Formula & Symmetry & System & Theory & Remark & Result & measured \\
\hline
α-quartz SiO2 & P3221 & +1.5% uniaxial strain along [0001], other dimensions held & SOGGA11-X & - & calculated direct gap E$_{g}$,dir 9.877 eV & unstrained SiO2 (P42/mnm): optical gap = 8.75 eV (single crystal, 290 K, optical absorption threshold) \\
CaPt3O6 & Cmmm & - & DFT (r2SCAN) & - & fully quasi-harmonic mean linear thermal expansivity at T = 300 K computed with r2SCAN 5.3 ppm/°C; fraction of the positive contribution to thermal expansion canceled by modes with negative Grüneisen parameters at 300 K (r2SCAN) 2 %; phonon thermal conductivity divided by linear expansion coefficient at 300 K from r2SCAN 8.24 MW/m & - \\
Si$_{2}$Se$_{3}$S & No. 8 & - & r²SCAN and r²SCAN+rVV10 & - & high-frequency relative permittivity 4.55; ionic contribution to the dielectric constant 1.21; index of refraction (n) 2.13; birefringence Δn 0.438; sub-bandgap reflectance 0.131; α$_{el}$ 21.1 Å³ per formula unit & - \\
RhSrGe$_{3}$ & No. 107 & - & DFT (r2SCAN) & - & strontium phonon band centre 117 cm^-1; rhodium phonon band centre 162 cm^-1; germanium phonon band centre 145 cm^-1 & - \\
lonsdaleite Ge & - & -1% uniaxial strain along [1-100] & DFT (r2SCAN) & without LO-TO splitting & ω$_{max}$(Γ) 299 cm^-1 & unstrained Ge (4-layer polytype, P63/mmc): highest zone-centre phonon = 299 cm⁻¹ (powder, Raman) \\
BaWN3 & C2/m & electrons & r²SCAN with spin–orbit coupling & The undoped crystal's own electrons and holes change the coefficient by 10 μV/K or more up to 10¹⁸ per cm³ at 900 K, and the second set's often at heavier doping and lower temperature too. Those values hang on the gap, and on giving electrons and holes the same relaxation time. r2SCAN usually makes a gap too narrow. HSE06 gives these bands a gap of 2.02 eV & Seebeck coefficient (1e+18 cm⁻³ doping, 300 K) -686 μV/K; Seebeck coefficient (1e+19 cm⁻³ doping, 300 K) -488 μV/K; Seebeck coefficient (1e+20 cm⁻³ doping, 300 K) -290 μV/K; Seebeck coefficient (1e+21 cm⁻³ doping, 300 K) -102 μV/K & - \\
CsICl$_{6}$ & No. 148 & -4.5% biaxial strain in the (0001) plane, other dimensions held & DFT (PBEsol) & - & strong optical absorption onset E$_{onset}$ at 10 μm⁻¹ 2.364 eV; reflectance (589 nm) 27.21 %; index of refraction at 589 nm 3.181; 589 nm extinction coefficient 0.007; index of refraction at 193 nm 1.398; 193 nm extinction coefficient 0.000 & - \\
Ba3P4 & Fdd2 & at 300 K & r²SCAN+rVV10 & - & lattice thermal conductivity (k$_{L}$) 1.5 W/(m K); k$_{L}$ (no isotope scattering) 1.5 W/(m K); κ$_{L}$ at 100 nm grain size 0.99 W/(m K); lattice thermal diffusivity (D$_{lat}$) 1.2 mm²/s; heat capacity at constant volume (C$_{v}$) 1.30 MJ/(m³ K); specific-heat-weighted anharmonic phonon linewidth in percent of frequency 2.8 & - \\
C19H14ClCuN3O & P-1 & - & r²SCAN+rVV10 & - & formation enthalpy -0.03 eV/atom & - \\
InScSr & No. 194 & - & DFT (r2SCAN) & - & volume per atom 30.0 Å³ per atom & - \\
ReNa$_{3}$Rb$_{2}$O$_{6}$ & No. 12 & N incorporated on the O sublattice (N$_{\mathrm{O}}$), site 8j at 0.22 0.37 0.7 & r²SCAN with HSE06 band edges & - & transition level ε(0/-1) measured from the VBM 2.07 eV; transition level ε(0/-1) measured down from the CBM 1.47 eV & - \\
VFr$_{2}$Br$_{6}$ & No. 139 & - & r²SCAN+U+rVV10 & - & magnitude of the spin contribution to the vanadium magnetic moment in the presence of SOC 1.09 μ_B; total spin moment M$_{spin}$ with spin–orbit coupling (SOC) 1.01 μB per formula unit & - \\